| formula | symmetry | case | functional | remark | result | expt. |
|---|---|---|---|---|---|---|
| Cu6TiMoSe8 | P-42m | - | r2SCAN | - | mean Bader charge on copper atoms 0.37 e; mean Bader charge on titanium atoms 1.58 e; mean Bader charge on molybdenum atoms 1.12 e; mean Bader charge on selenium atoms -0.62 e | - |
| tetragonal Sr2Ag3AuSn4 | P-4m2, No. 115 | - | r2SCAN | - | theoretical band gap including spin-orbit coupling 0.00 eV | - |
| triclinic C12H34Cl2N2O2 | P-1, No. 2 | - | r2SCAN+rVV10 | - | theoretical E_gap 6.08 eV | - |
| Rb3SeS2 | P-62m | - | r2SCAN+rVV10 | - | atomic volume 35.3 Å^3/atom | - |
| m-ZrO2 | - | La(Zr)-Ta(Zr) pair | PBE0 | the host may rearrange around La_Zr–Ta_Zr(+2) | (+/2+) CTL above the VBM 0.69 eV | - |
| Ag2YAsO4 | P2/m | - | HSE06 | - | theoretical E_gap 0.76 eV | - |
| tetragonal Gd3TiO | P-4m2, No. 115 | on the lattice of Gd3ZrO | r2SCAN | doubtful | highest Gamma-point phonon wavenumber of the calculated cell 349.6 cm-1 | - |
| rhombohedral Rb3Np3VS8 | R-3m, No. 166 | - | r2SCAN+rVV10 | - | CBM effective mass 3.60 m_0 | - |
| hexagonal MnIn | P6/mmm, No. 191 | -1% uniaxial strain along [11-20] | r2SCAN | without LO-TO splitting | maximum zone-center phonon frequency (no LO-TO splitting) 256 cm-1 | - |
| Na2CdZn3AlGaSe8 | P1 | - | PBEsol | - | E_form -0.75 eV/atom | - |
| orthorhombic Li2NiO3 | Fddd, No. 70 | - | r2SCAN+U | - | atomic volume 7.8 Å^3/atom | - |
| trigonal HfZrPtTe6 | P3m1, No. 156 | - | HSE06 | - | theoretical E_gap 0.00 eV | - |
| monoclinic ZrSe3 | P21/m, No. 11 | - | r2SCAN + SOC | The undoped crystal's own electrons and holes change the coefficient by 10 μV/K or more up to 10¹⁸ per cm³ at 600 K and up to 10¹⁹ at 900 K, and the second set's often at heavier doping and lower temperature too. Those values, of which some even have their sign reversed, hang on the gap, and on giving electrons and holes the same relaxation time. r2SCAN usually makes a gap too narrow. HSE06 gives these bands a gap of 0.93 eV | Seebeck coefficient S of the undoped material at 300 K -282 μV K⁻¹; Seebeck coefficient S of the undoped material at 600 K -234 μV K⁻¹; Seebeck coefficient S of the undoped material at 900 K -214 μV K⁻¹ | - |
| SrAgBi | P63/mmc | - | r2SCAN + SOC | The undoped crystal's own electrons and holes change the coefficient by 10 μV/K or more up to 10¹⁹ per cm³ at 300 K, up to 10²⁰ at 600 K and up to 10²⁰ at 900 K, and the second set's often at heavier doping and lower temperature too. Those values, of which some even have their sign reversed, hang on the overlap, and on giving electrons and holes the same relaxation time. r2SCAN can close a real gap | intrinsic electrical conductivity in the a direction divided by the relaxation time at 300 K 7.6 ×10¹⁸ per Ω m s; intrinsic electrical conductivity in the a direction divided by the relaxation time at 600 K 14 ×10¹⁸ per Ω m s; intrinsic electrical conductivity in the a direction divided by the relaxation time at 900 K 20 ×10¹⁸ per Ω m s; relaxation-time-normalized electrical conductivity of the undoped crystal parallel to the c axis at 300 K 1.5 ×10¹⁸ per Ω m s; relaxation-time-normalized electrical conductivity of the undoped crystal parallel to the c axis at 600 K 2.7 ×10¹⁸ per Ω m s; relaxation-time-normalized electrical conductivity of the undoped crystal parallel to the c axis at 900 K 4.0 ×10¹⁸ per Ω m s | - |
| InF3 | R-3c | interstitial In | r2SCAN with HSE06 band edges | further charges may be stable | (2+/3+) CTL above the VBM 4.15 eV; (2+/3+) CTL below the CBM 2.31 eV; (+/2+) CTL above the VBM 4.44 eV; (+/2+) CTL below the CBM 2.01 eV | - |
| CoSe2 | - | (001)-oriented film, about 10 Å thick, with S for the outermost Se | PBEsol+DMFT | - | largest long-lived d-shell local moment in the paramagnetic state 0.373 Bohr magnetons; largest unscreened (instantaneous) d-shell local moment 1.492 Bohr magnetons; quasiparticle mass renormalisation 1.358 | - |
| orthorhombic Al4VO7 | Cmcm, No. 63 | - | HSE06 | - | theoretical minimum direct band gap 2.61 eV | - |
| trigonal NaYMgCl6 | P-31c, No. 163 | - | r2SCAN+rVV10 | - | avg. Bader vol. (Na) 9.5 Å³; avg. Bader vol. (Y) 13.8 Å³; avg. Bader vol. (Mg) 5.5 Å³; avg. Bader vol. (Cl) 32.6 Å³ | - |
| rhombohedral Y3ScAl8 | R3m, No. 160 | (01-12) face, terminated by 6 Al over 2 Y and, on the other side, terminated by YSc over 2 Al | r2SCAN | - | surface energy averaged over both terminations 1.38 J m-2; average of the principal surface stresses (mean of both faces, tension positive) 1.2 N/m | - |
| tetragonal Sn3Cd3Se5Te | P4mm, No. 99 | on the lattice of Sn3Ge3Se5Te | r2SCAN | - | DOS within ~0.4 eV of EF 0.149 states/eV per atom | - |
| rhombohedral TiNbC | R3m, No. 160 | neutral V(Ti) center (site 2 of 2), 24-atom cell | vdW-DF-C09 | - | DOS within ~0.4 eV of EF 0.657 states/eV per atom | - |
| orthorhombic SrGaH5 | Pnma, No. 62 | - | Boltzmann equation in r2SCAN | - | fraction of the phonon thermal conductivity carried by interband tunneling at 300 K (r2SCAN BTE) 17.00 %; ratio of κL in the most conductive direction to that in the least conductive at 300 K (Boltzmann transport, r²SCAN) 1.79; lowest directional κL at 300 K (r2SCAN, phonon BTE) 1.44 W/m-K; mean fractional phonon linewidth at T = 300 K from r²SCAN Boltzmann transport calculations 6.50 %; avg. lattice thermal conductivity (LTC) at 300 K with the r2SCAN meta-GGA 1.84 W/m-K | - |
| hexagonal LuAl3C3 | P63/mmc, No. 194 | - | HSE06 + SOC | - | intrinsic S at T = 600 K (DOS scattering model) 153 μV K⁻¹; intrinsic S at T = 900 K (DOS scattering model) 71 μV K⁻¹ | - |
| tetragonal YFe2B2 | I4/mmm, No. 139 | neutral V(Fe) center, Fe-rich | r2SCAN | - | energy of formation with atoms fixed at their unrelaxed positions 3.14 eV; net magnetic moment change Δμ -2.2 Bohr magnetons | - |
| zinc-blende BeS | - | +2% biaxial strain in the (001) plane | r2SCAN | - | CBM effective mass 0.38 m_0 | - |
| Fe3P | I-4 | - | r2SCAN | - | K0 179 GPa | bulk modulus = 159 GPa (tetragonal schreibersite, powder, 300 K, synchrotron X-ray diffraction in diamond anvil cell) |
| monoclinic Ba3As14 | P21/c, No. 14 | (011) face, terminated by As over a half-occupied layer of As, Ba, As, As and 2 As, from the bulk band edges | HSE06 | - | E_vac − E_VBM 5.06 eV | - |
| ThCr2Si2-type BaRh2As2 | - | (101) face, terminated by a half-occupied layer of Ba over Rh | r2SCAN | - | isotropic surface stress f (tensile positive) -0.5 N/m | - |
| AgCu2PS4 (110)/Ca4As2O (001) interface | - | - | r2SCAN+rVV10 | - | work of separation W_sep 0.669 J m-2; closest atomic contact across the interface 2.31 Å; interface dipole potential 0.692 eV | - |
| cubic Cs2HgTeBr6 | Fm-3m, No. 225 | - | r2SCAN+rVV10 | - | atomic volume 37.0 Å^3/atom | - |
| Ti8Co7Ir | I4/mmm | at 16 GPa | r2SCAN | - | ΔV/V0 -7.630 % | - |
| tetragonal Fe2Ir3Zn | P4/mmm, No. 123 | - | r2SCAN | - | small-sphere absorption in water over the 400–700 nm range 9.5 μm²/μm³; small-sphere absorption in water over the 700–1350 nm range 4.4 μm²/μm³ | - |